Formula; Space group; Case; measured; Method; Result
Sr2Ru2Ge2N; C2/m; -; -; r²SCAN; "ratio of absorption cross-section to particle volume for a small sphere suspended in water at wavelengths of 400 to 700 nm 16 μm²/μm³; ratio of absorption cross-section to particle volume for a small sphere suspended in water at wavelengths of 700 to 1350 nm 7.4 μm²/μm³"
C26H26F6N8O6Si; P-1; -; -; r²SCAN + spin-orbit coupling; bandgap (r2SCAN, SOC included) 2.17 eV
trigonal Ba6CuAg; P-31c; -; -; r²SCAN; "5p-projected electron count per Ba site in the occupied bands 6.0; centroid of the occupied Ba 5p PDOS (EF = 0) -14.76 eV; 3d-projected electron count per Cu site in the occupied bands 9.9; centroid of the occupied Cu 3d PDOS (EF = 0) -3.08 eV; 4d-projected electron count per Ag site in the occupied bands 9.9; centroid of the occupied Ag 4d PDOS (EF = 0) -5.23 eV"
Ag4Cu5Al3; P3m1; -; -; GGA-PBEsol; cell volume per atom 14 Å3/atom
RbBO2; R-3c; -; volume 16.12 Å³/atom (293 K, diffraction); BEEF-vdW; cell volume per atom 17 Å3/atom
monoclinic Ga2O3; -; complex formed by iron replacing gallium and zinc replacing gallium (FeGa–ZnGa); -; PBE0; "pairing energy (positive = bound) for (Fe_{Ga}-Zn_{Ga})⁺² formed from Fe_{Ga}⁺¹ + Zn_{Ga}⁺¹ 0.01 eV; pairing energy (positive = bound) for (Fe_{Ga}-Zn_{Ga})⁺¹ formed from Fe_{Ga}⁰ + Zn_{Ga}⁺¹ 0.32 eV; pairing energy (positive = bound) for (Fe_{Ga}-Zn_{Ga})⁰ formed from Fe_{Ga}⁰ + Zn_{Ga}⁰ 0.33 eV; pairing energy (positive = bound) for (Fe_{Ga}-Zn_{Ga})⁻¹ formed from Fe_{Ga}⁰ + Zn_{Ga}⁻¹ 0.03 eV"
IrSn2; Fm-3m; -; -; PBEsol + spin-orbit coupling; "root-mean-square Fermi velocity 0.71 ×10⁶ m/s; ħω_ln 11 meV; α²F(ω)/ω-weighted RMS phonon energy 14 meV; λ⟨(ħω)²⟩ 90 meV²; median phonon energy weighted by α²F(ω)/ω 13 meV; ħω_max 22 meV"
cubic Cu6TiGeS8; F-43m; -; -; r²SCAN; "average Bader charge of Cu 0.61 e; average Bader charge of Ti 1.77 e; average Bader charge of Ge 1.33 e; average Bader charge of S -0.84 e"
monoclinic K2HOBr (100) surface; P2_1/m; thickness t = 6.3 Å; -; HISS+SOC; theoretical lowest direct bandgap 5.287 eV
trigonal PtZn2; P-3m1; -; -; GGA-PBEsol; cell volume per atom 14 Å3/atom
monoclinic Ca5N2SeS; Cm; -; -; SevenNet-0 (machine-learned potential); cell volume per atom 22 Å3/atom
tetragonal Ca4Sb2Te; I-42d; -; -; HSE06 + spin-orbit coupling; "relaxation-time-normalized electrical conductivity of the undoped crystal parallel to the a axis at 900 K 0.00040 ×10¹⁸ per Ω m s; undoped electrical conductivity over relaxation time along the c axis at 900 K 0.00034 ×10¹⁸ per Ω m s"